Calculated properties

Compound, Space group, Case, Theory, Result, expt.
SmTl5Te4, P-1, -, r2SCAN+rVV10, bulk modulus B0 31 GPa, -
La2Bi, I4/mmm, -, r²SCAN, volume 34.3 Å³ per atom, -
HgIr2La3C2, Pmmm, -, r2SCAN+rVV10, magnetization M 0.00 μB/atom, -
AlCaSiH, P3m1, "(0001)-plane biaxial strain: -3%, cell clamped out of plane", revPBE+D3(BJ), "hole conductivity effective mass (directional harmonic mean) 0.254 mₑ; E(ε) − E(0) 21.28 meV/atom; average in-plane normal stress (+ tensile, − compressive) -7.459 GPa", -
GaPtBa, P213, -, r²SCAN, magnetization M 0.00 μB/atom, -
Mo2H3, P-3m1, -, r²SCAN, volume 7.7 Å³ per atom, -
GeCl2, P41212, -, r²SCAN, maximum eigenvalue of the hole effective-mass tensor 9.85 mₑ; density of states effective mass of holes mdh 1.80 mₑ; vertical energy spacing from the valence band edge to the next band below 0.00 eV; smallest energy separation to the next band among states near the valence band maximum 0.00 eV, -
CsCN, R3m, -, r2SCAN+rVV10, formation energy -0.42 eV atom⁻¹, CsCN (Pm-3m): formation enthalpy = -27 kcal/mol (298 K)
Cr3O4(OH)2, Cm, -, r2SCAN+U, density 4.45 g/cm³, -
beta-strontium cyanamide, -, -, GGA-PBEsol, lowest ω_opt(Γ) (< 0 if imaginary) 202.9 1/cm, -
CuNiF4, P21/c, -, r²SCAN, bulk modulus B0 123 GPa, -
wurtzite indium(III) nitride, -, "ε_[11-20] = +3.6%, uniaxial", GGA-PBEsol, polycrystalline shear wave velocity 2.810 km s⁻¹; ΘD (elastic) 374.9 K, "unstrained InN (P63mc): Debye temperature = 660 K (calorimetric, fit over narrow temperature range, heat capacity Debye fit)"
AgZnMoO5H, Pnma, -, r2SCAN+rVV10, formation energy -1.55 eV atom⁻¹, -
MgRh4As2, P42/mnm, -, r²SCAN, volume 15.7 Å³ per atom, -
Mg4NaRb3H12, Im-3m, -, an optimally tuned hybrid (PBE-based), tuned SR EXX fraction 42.1 %; Wannier function spread (tuning orbital) 1.64 Å², -
GaZn2CuS4, I-42m, -, GGA-PBEsol, cell parameter a 5.324 angstrom; c 10.59 angstrom; density 4.340 g/cm³; ⟨dNN⟩ 2.289 angstrom; average distance from Zn to its 4 nearest neighbors 2.319 angstrom, "a = 5.363, c = 10.587 Å (299 K, diffraction)"
Ba5SrO10C2, P21, -, r²SCAN, density 5.65 g/cm³; energy relative to the most stable decomposition products 56 meV/atom; cohesive energy (E_coh) 5.65 eV atom⁻¹, -
SnLi2GeS4, Cm, -, r2SCAN+rVV10, volume 21.1 Å³ per atom, -
H2IClO5, Cm, -, r2SCAN+D4, volume 14.8 Å³ per atom, -
ZnGeO3, R-3c, -, GGA-PBEsol, lowest ω_opt(Γ) (< 0 if imaginary) -124.4 1/cm, -
AgKSe, P4/nmm, -, AFQMC on cohesion (against r2SCAN), auxiliary-field quantum Monte Carlo correction to the cohesive energy -0.02 eV atom⁻¹, -
magnesium tetrafluoroborate (Mg(BF4)2), P1, -, r2SCAN+rVV10, magnetization M 0.00 μB/atom, -
NaBeAs, P63/mmc, -, r2SCAN+rVV10, density 3.21 g/cm³; energy relative to the most stable decomposition products -128 meV/atom; cohesive energy (E_coh) 3.22 eV atom⁻¹, "density = 3.16 g/cm³ (Ni2In type, directly measured density)"
ZrGeSb, P4/nmm, -, r²SCAN, density 7.46 g/cm³; cohesive energy (E_coh) 4.69 eV atom⁻¹; DOS(EF) 0.32 per eV per atom, -